Simulation summary

We ran r2SCAN+U on YPtCrO5 (P2_1/c) and found that its largest atomic magnetic moment is 2.37 μ_B, its magnetisation μ_0M is 0.00 T and its min(E_non-FM) − E_FM is -7 meV per magnetic atom.

We ran r2SCAN+rVV10 with HSE06 band edges on interstitial H in AgCuAl2Te4 (I-4) (in the growth that favours it most) and found that its defect formation energy at mid-gap is 1.45 eV.

We ran r²SCAN on Mg8Ag2Al (Imm2) and found that its formation energy is -0.06 eV/atom.

We ran r2SCAN+U on Sr2FeAlO5 (Cmc2_1) and found that its Fe 3d orbital occupancy per atom is 5.7, its VBM-referenced center of mass of the occupied Fe 3d partial DOS is -5.39 eV, its Al 3p orbital occupancy per atom is 0.7, its VBM-referenced center of mass of the occupied Al 3p partial DOS is -3.62 eV, its O 2p orbital occupancy per atom is 5.2 and its VBM-referenced center of mass of the occupied O 2p partial DOS is -2.16 eV.

When the Bi2Se3/SnSe2 vdW heterojunction is calculated with r2SCAN+rVV10, the binding energy per unit area is 13.23 meV Å⁻² and the vertical distance between the layers is 3.457 Å.

We ran r²SCAN on TiV5Mn4 (P4/mmm) and found that its orbital-resolved DOS at E_F for Ti 3d (eV⁻¹ per Ti atom) is 0.76, its orbital-resolved DOS at E_F for V 3d (eV⁻¹ per V atom) is 0.66 and its orbital-resolved DOS at E_F for Mn 3d (eV⁻¹ per Mn atom) is 0.29.

When YAgSe2 (C2/m) (-1% biaxial strain in the (010) plane) is calculated with PBEsol, the computed min. direct gap is 1.550 eV.

We ran PET-OMAD-S (machine-learned potential) on SrPt2ZnMg (I-4m2) and found that its elastic constant C44 is 30.75 GPa, its Poisson's ratio (Voigt–Reuss–Hill average) is 0.353, its longitudinal sound velocity v_l (polycrystalline) is 3.628 km/s, its isotropic aggregate V_S is 1.728 km/s and its Debye temperature (elastic) is 213.0 K.

We ran r2SCAN+U on Ga2TiF8 (C2/m) (remark: elastically unstable) and found that its C11 is 143 GPa, its C12 is 11.0 GPa, its C13 is 43.2 GPa, its C22 is 172 GPa, its C23 is 20.4 GPa and its C33 is 109 GPa.

When ZnS (zinc sulfide) (R3m) (+3% (0001) biaxial strain) is calculated with HSE06, the computed bandgap is 3.00 eV. In the lab, unstrained ZnS (phase not stated) shows a band gap of 3.8 eV (298 K).

We ran r²SCAN on Cd2B2O5 (cadmium pyroborate) (P-1) and found that its mean atomic volume is 11.7 A^3/atom. When it is measured, the volume is 11.68 Å³/atom (293 K, diffraction).

We ran r2SCAN + SOC on holes in Pd5InAs (P4/mmm) (remark: The undoped crystal's own electrons and holes change the coefficient by 10 μV/K or more up to 10²⁰ per cm³ at 300 K, up to 10²¹ at 600 K and up to 10²¹ at 900 K, and the second set's often at heavier doping and lower temperature too. Those values, of which some even have their sign reversed, hang on the overlap, and on giving electrons and holes the same relaxation time. r2SCAN can close a real gap) and found that its thermoelectric power at 900 K and a carrier density of 1e+18 cm⁻³ is 0 μV/K, its thermoelectric power at 900 K and a carrier density of 1e+19 cm⁻³ is 0 μV/K, its thermoelectric power at 900 K and a carrier density of 1e+20 cm⁻³ is 1 μV/K and its thermoelectric power at 900 K and a carrier density of 1e+21 cm⁻³ is 12 μV/K.